First-principles data

When PdCrF6 (P-1, #2) is calculated with r2SCAN+U, the formation energy is -2.23 eV/atom.
We ran DFT-r2SCAN on ZrAuGa2 (P4/mmm, #123) and found that its V/N is 17.5 Å³ per atom.
When MoS3 (Imma, #74) (+1% biaxial strain in the (001) plane) is calculated with DFT-r2SCAN, the wavenumber of the lowest-lying optical phonon at the Brillouin zone centre (negative if imaginary) is -155.7 cm^-1.
When amorphous Sr0.7Sc0.3O1.15 in contact with 4H-SiC is calculated with dielectric-dependent PBE0 (remark: a learned potential made the glass), the theoretical dielectric film band gap (Eg) is 4.804 eV.
When RhCu2Zn5 (P4/mmm, #123) is calculated with r2SCAN+rVV10, the modulus of rigidity is 40 GPa and the elastic modulus is 110 GPa.
When La3Re2O10 (C2/m, #12) is calculated with DFT-r2SCAN, the V/N is 13.3 Å³ per atom. When it is measured, the volume is 13.31 Å³/atom (diffraction).
We ran WC on SnGe3C2 (P3m1, #156) (at 7.5 GPa) and found that its average DOS within approximately ±0.2 eV of the Fermi level is 0.162 states/eV per atom.
When Au (111) bonded to Ta2O5 (100) is calculated with r2SCAN+rVV10 (remark: this method failed a lab check: a work of adhesion's change between two substrates), the interface separation energy is 0.59 J/m2, the interfacial work of adhesion (bounded above by 2γ of the metal) is 0.59 J/m2 and the equilibrium contact angle is 121 degrees.
When CsGdBeF6 (P2_1/m, #11) is calculated with DFT-r2SCAN, the hull distance is 0.0 meV/atom, the cohesive energy is 5.39 eV/atom and the density is 5.04 g/cm3.
We ran DFT-r2SCAN on Al5P3S3 (Pmm2, #25) (at 600 K) and found that its median group velocity of heat-carrying phonons along the direction of lowest thermal conductivity is 2.1 km/s and its median relaxation time τ of the heat carriers in the most thermally resistive direction is 23 ps.
When K3NaTe4 (Immm, #71) is calculated with r2SCAN+rVV10, the hull distance is 88 meV/atom, the cohesive energy is 2.64 eV/atom, the density is 3.36 g/cm3 and the formation enthalpy with spin-orbit coupling is -0.897 eV/atom.
When Ti6C2N (P42/mnm) is calculated with DFT-r2SCAN, the Bader volume averaged over Ti sites is 12.2 Å³, the Bader volume averaged over C sites is 15.0 Å³ and the Bader volume averaged over N sites is 12.3 Å³.
When matlockite-type PbBrF is calculated with r2SCAN+rVV10, Reuss's bound, as under hydrostatic pressure, the B0 is 46 GPa.
We ran DFT-HSE06 on CoSnF6·6H2O (P-1) and found that its maximum absolute local magnetic moment on Co (atomic-sphere integration) is 2.66 μ_B.
When Hf6NbSn2 (P-62m, #189) is calculated with DFT-r2SCAN, the perceptual lightness L* is 79, the CIELAB a* (+ red, − green) is 0.00, the CIE 1976 b* coordinate is 2 and the C* (CIELAB color) is 2.
We ran r2SCAN+U on Ba2Cu(AsO4)2 (C2/m, #12) and found that its mean-field transition temperature TMF is 38 K, its Weiss temperature is -38 K, its magnon bandwidth is 20 meV and its spin-wave velocity along the fastest direction is 16 km/s.
When a Ga(Sn) center (10-fold site) in Pt2Sn3 (P6_3/mmc, #194) (4.17% Ga) is calculated with DFT-r2SCAN, the unit-cell parameter a is 4.348 Å, the c lattice constant is 13.06 Å, the avg. dopant–NN distance (10 neighbors) is 2.990 Å and the per-atom volume change ΔV/V0 is -0.941 %.
When LaPd8Al4 (I4/mmm, #139) is calculated with DFT-r2SCAN, the modulus of rigidity is 49.8 GPa, the elastic modulus is 134 GPa, the lateral contraction ratio ν is 0.34, the density is 8.74 g/cm3, the B is 143 GPa and the A^U is 0.39.
When Fe5Pt (R-3m) is calculated with EAM (force field) (remark: not the ground state), the wavenumber of the lowest-lying optical phonon at the Brillouin zone centre (negative if imaginary) is 56.23 cm^-1.
When glassy TiO2-PbO-Nb2O5 (20.9 mol% PbO and 4.7 mol% Nb2O5, balance TiO2) is calculated with r2SCAN+rVV10 (remark: a learned potential made the glass), the density is 5.17 g/cm3.
When La3RuGa3Ge2 (P-62m, #189) is calculated with DFT-r2SCAN, the La-site Vzz is 5.55 ×10²¹ V/m², the La quadrupolar asymmetry parameter ηQ is 0.68, the unsigned quadrupole coupling constant (QCC) of La is 27.7 MHz, the highest nuclear quadrupole resonance frequency of lanthanum is 5.64 MHz, the Ru-site Vzz is -2.93 ×10²¹ V/m² and the Ru quadrupolar asymmetry parameter ηQ is 0.00.
When Sr3EuCl8 (I4/mmm, #139) is calculated with r2SCAN+rVV10, the one-dimensional rms displacement of Sr atoms at 0 K is 0.046 Å, the one-dimensional rms displacement of Eu atoms at 0 K is 0.041 Å and the one-dimensional rms displacement of Cl atoms at 0 K is 0.059 Å.
We ran DFT-r2SCAN on BaZn3Al2 (Cmcm, #63) and found that its mean Bader charge on barium atoms is 1.16 e, its mean Bader charge on zinc atoms is -0.82 e and its mean Bader charge on aluminum atoms is 0.65 e.
We ran r2SCAN+rVV10 on Ba6Sn2NF (Fm-3m, #225) and found that its F-site Vzz is 0.00 ×10²¹ V/m².